Crystal & Space group & System & Theory & Remark & Theoretical energy band gap [eV] & observed \\
\hline
In3PAsN & Imm2 & - & HSE06 & - & 0.00 & - \\
cubic Ba1 I8 Rb6 & Fm$\bar{3}$m, cubic & - & HSE06 & - & 5.05 & - \\
tetragonal Cu1 Li1 O1 & I4/mmm, tetragonal & - & HSE06 & - & 2.29 & - \\
tetragonal As3 Ga1 In2 & I$\bar{4}$m2, tetragonal & - & GW (G0W0 from HSE06) & - & 0.70 & - \\
rhombohedral CsGeBr$_3$ & R3m, rhombohedral & - & HSEsol & - & 1.56 & - \\
monoclinic Ge1 O14 Si3 Y4 & Pm, monoclinic & - & DD-RSH-CAM & - & 8.54 & - \\
BeO & F-43m & - & sX-LDA & - & 8.65 & BeO (wurtzite, P63mc): band gap 10.6 eV \\
rhombohedral Ga1 O6 V3 & R3, rhombohedral & on the lattice of ScV3O6 & HISS & doubtful & 3.47 & - \\